Simulation summary

At the DFT (r2SCAN) level, CrSn₂O₆ (space group P4₂/mnm) (uniaxial [110] strain of -1.6%) shows an a-axis lattice constant of 4.603 Å, a c of 9.454 Å, a calculated density of 6.390 g cm⁻³, an average nearest-neighbor distance ⟨dNN⟩ of 1.942 Å, a shortest bond length from O to its first coordination sphere of 1.882 Å and a first-shell O bond distance (max.) of 2.096 Å. According to revTPSS, Sr₂Si₅N₈ (space group Pmn2₁) has an a-axis lattice constant of 5.716 Å, a lattice parameter b of 6.861 Å and a c of 9.347 Å. At the DFT (r2SCAN) level, ScGaAl₂O₆ (space group P-3m1) (uniaxial [0001] strain of -1.5%) shows an a-axis lattice constant of 3.153 Å, a c of 11.48 Å, a calculated density of 4.445 g cm⁻³, an average nearest-neighbor distance ⟨dNN⟩ of 1.894 Å, a shortest bond length from O to its first coordination sphere of 1.820 Å and a first-shell O bond distance (max.) of 2.097 Å. According to DFT (r2SCAN), In_Pb in CsCl-type LiPb (sublattice concentration 1/16) has an a-axis lattice constant of 3.531 Å, an average of the 8 shortest interatomic distances from the doping site of 3.041 Å and a relative change in volume per atom of -0.847 %. At the r2SCAN0 level, MgB₄ (space group Pnma) shows an a-axis lattice constant of 5.445 Å, a lattice parameter b of 4.362 Å and a c of 7.407 Å. Experimentally, it has a = 5.464, b = 4.428, c = 7.472 Å (diffraction, on the paper's own axes). According to r2SCAN+rVV10, TiMnTe₄ (space group C2/m) has an a-axis lattice constant of 14.40 Å, a lattice parameter b of 3.854 Å, a c of 6.608 Å, a calculated density of 6.235 g cm⁻³, an average nearest-neighbor distance ⟨dNN⟩ of 2.736 Å and a cell angle beta (conventional cell) of 117.0 deg. At the DFT (r2SCAN) level, Fe_Co in ZrCoNiSn (space group F-43m) (sublattice concentration 1/8) (remark: doubtful: the cells may be in different spin or electronic states, so their differences needn't come from the stated change) shows an a-axis lattice constant of 6.297 Å, an average of the 8 shortest interatomic distances from the doping site of 2.719 Å and a relative change in volume per atom of 2.732 %. According to RPBE, Cu2ZnGeSe4 (space group I-4) has an a-axis lattice constant of 5.740 Å and a c of 11.400 Å. As measured, it has a = 5.607, c = 11.04 Å (powder XRD). At the HSE06+D3 level, CBr₄ (space group I-42m) (pressure: 2 GPa) shows an a-axis lattice constant of 5.442 Å, a c of 9.005 Å, a calculated density of 4.130 g cm⁻³, an average nearest-neighbor distance ⟨dNN⟩ of 1.924 Å, a shortest bond length from Br to its first coordination sphere of 1.924 Å and a first-shell Br bond distance (max.) of 1.924 Å. Experimentally, CBr4 (C2/c) at ambient pressure has a density of 3.42 g/cm³. According to DFT (r2SCAN), HfTi4C5 (space group I4/mmm) has an a-axis lattice constant of 3.118 Å and a c of 21.93 Å. At the DFT (r2SCAN) level, Co₂PtPdSi₂ (space group P4mm) (uniaxial [110] strain of +2.25%) shows an a-axis lattice constant of 3.595 Å, a c of 5.882 Å, a calculated density of 10.39 g cm⁻³, an average nearest-neighbor distance ⟨dNN⟩ of 2.292 Å, a shortest bond length from Pd to its first coordination sphere of 2.356 Å and a first-shell Pd bond distance (max.) of 3.017 Å. At the DFT (r2SCAN) level, LaSc₂In₃ (space group P4/mmm) shows an a-axis lattice constant of 3.655 Å, a c of 11.24 Å, a calculated density of 6.341 g cm⁻³, an average nearest-neighbor distance ⟨dNN⟩ of 3.142 Å and a shortest interatomic distance of 3.086 Å. According to DFT (r2SCAN), Pt_In in InGaZnO₄ (space group R3m) (sublattice concentration 1/4) has an a-axis lattice constant of 3.302 Å, a c of 25.74 Å, an average of the 6 shortest interatomic distances from the doping site of 2.133 Å and a relative change in volume per atom of -0.608 %. At the hybrid DFT (HSE06) level, Sn₂GeSiO₈ (space group Imm2) shows an a-axis lattice constant of 6.419 Å, a lattice parameter b of 6.448 Å and a c of 5.956 Å. At the hybrid DFT (HSE06) level, RbSeO₂F (space group P2₁/m) (under biaxial strain of +1.6% in the (001) plane) shows an a-axis lattice constant of 4.733 Å, a lattice parameter b of 6.431 Å, a c of 7.551 Å, a calculated density of 3.276 g cm⁻³, an average nearest-neighbor distance ⟨dNN⟩ of 1.963 Å and a shortest bond length from F to its first coordination sphere of 1.862 Å. At the hybrid DFT (HSE06) level, SrMg₂H₆ (space group P4/mmm) shows an a-axis lattice constant of 3.785 Å, a c of 7.977 Å, a calculated density of 2.067 g cm⁻³ and an average nearest-neighbor distance ⟨dNN⟩ of 1.995 Å. At the DFT (r2SCAN) level, Sr₂HgGe (space group Fm-3m) shows an a-axis lattice constant of 7.804 Å, a calculated density of 6.267 g cm⁻³, an average nearest-neighbor distance ⟨dNN⟩ of 3.379 Å and a shortest interatomic distance of 3.379 Å. According to DFT (r2SCAN), Ag₂ZrCl₆ (space group R-3) has an a-axis lattice constant of 6.682 Å, a c of 17.72 Å, a calculated density of 3.778 g cm⁻³ and an average nearest-neighbor distance ⟨dNN⟩ of 2.511 Å. At the DFT (PBEsol) level, Co₂Pt₂Cu₃ (space group C2/m) (under biaxial strain of -0.75% in the (001) plane) shows an a-axis lattice constant of 10.84 Å, a lattice parameter b of 2.634 Å, a c of 6.413 Å, a calculated density of 13.50 g cm⁻³, an average nearest-neighbor distance ⟨dNN⟩ of 2.508 Å and a shortest bond length from Cu to its first coordination sphere of 2.506 Å. According to HSE06+D3, NaIn(TeO₃)₂ (space group Pbca) has an a-axis lattice constant of 8.147 Å, a lattice parameter b of 13.458 Å and a c of 10.574 Å. As measured, it has a = 8.265, b = 13.568, c = 10.673 Å (298 K, diffraction, on the paper's own axes). According to DFT (r2SCAN), B_Al in Zr₅AlSn₃ (space group P6₃/mcm) (sublattice concentration 1/4) has an a-axis lattice constant of 8.657 Å, a c of 5.899 Å, an average of the 8 shortest interatomic distances from the doping site of 2.643 Å and a relative change in volume per atom of -1.163 %. At the revPBE level, cubic ZrO2 (space group Fm-3m) shows an a-axis lattice constant of 5.140 Å. Experiment gives it a = 5.12 Å (cubic fluorite). At the DFT (r2SCAN) level, Sr4TiCoO8 (space group Cmmm) shows an a-axis lattice constant of 5.401 Å, a lattice parameter b of 12.51 Å and a c of 5.389 Å. According to DFT (r2SCAN), ScAlN₂ (space group R3m) (pressure: 12 GPa) has an a-axis lattice constant of 3.186 Å, a c of 15.97 Å, a calculated density of 3.547 g cm⁻³, an average nearest-neighbor distance ⟨dNN⟩ of 1.909 Å, a shortest bond length from Sc to its first coordination sphere of 2.006 Å and a first-shell Sc bond distance (max.) of 2.098 Å. At the hybrid DFT (HSE06) level, FrKNaSb (space group P-3m1) shows an a-axis lattice constant of 5.661 Å, a c of 12.77 Å, a calculated density of 3.813 g cm⁻³ and an average nearest-neighbor distance ⟨dNN⟩ of 3.536 Å. According to DFT (PBE), LaCu2 (space group P6/mmm) has an a-axis lattice constant of 4.343 Å and a c of 3.855 Å. As measured, it has a = 4.345, c = 3.819 Å (diffraction). According to hybrid DFT (HSE06), rhombohedral AgBiSe₂ (space group R-3m) (pressure: 1.5 GPa) has an a-axis lattice constant of 4.139 Å, a c of 19.63 Å, a calculated density of 8.124 g cm⁻³, an average nearest-neighbor distance ⟨dNN⟩ of 2.879 Å, a shortest bond length from Ag to its first coordination sphere of 2.862 Å and a first-shell Ag bond distance (max.) of 2.862 Å. Measurements on AgBiSe2 (R-3m) at ambient pressure find a = 4.165, c = 19.793 Å (diffraction). Measurements on AgBiSe2 (room-temperature phase, hexagonal, P-3m1) at ambient pressure find a density of 7.94 g/cm³ (298 K, X-ray). According to PBE0, TbVO₄ (space group I4₁/amd) has an a-axis lattice constant of 7.159 Å and a c of 6.276 Å. In experiments on it, a = 7.177, c = 6.326 Å (powder). According to r2SCAN+rVV10, SnGeO₃ (space group R-3) (uniaxial [11-20] strain of +2%) has an a-axis lattice constant of 4.934 Å, a c of 20.60 Å, a calculated density of 5.421 g cm⁻³, an average nearest-neighbor distance ⟨dNN⟩ of 1.937 Å, a shortest bond length from O to its first coordination sphere of 1.886 Å and a first-shell O bond distance (max.) of 1.910 Å. According to DFT (r2SCAN), V substituting for Ge in GeO2 (space group I4/m) (25% V) has an a-axis lattice constant of 9.861 Å, a c of 2.856 Å, an average of the 6 shortest interatomic distances from the doping site of 1.931 Å and a relative change in volume per atom of 1.927 %. According to DFT (r2SCAN), LiF (space group P6₃/mmc) has an a-axis lattice constant of 3.280 Å, a c of 4.000 Å, a calculated density of 2.312 g cm⁻³ and an average nearest-neighbor distance ⟨dNN⟩ of 1.894 Å. Experimentally, LiF (cubic, Fm-3m) has a density of 2.635 g/cm³ (293 K). According to rev-vdW-DF2, LiTi₂O₄ spinel has an a-axis lattice constant of 8.392 Å. When it is measured, a = 8.405 Å (spinel, 300 K).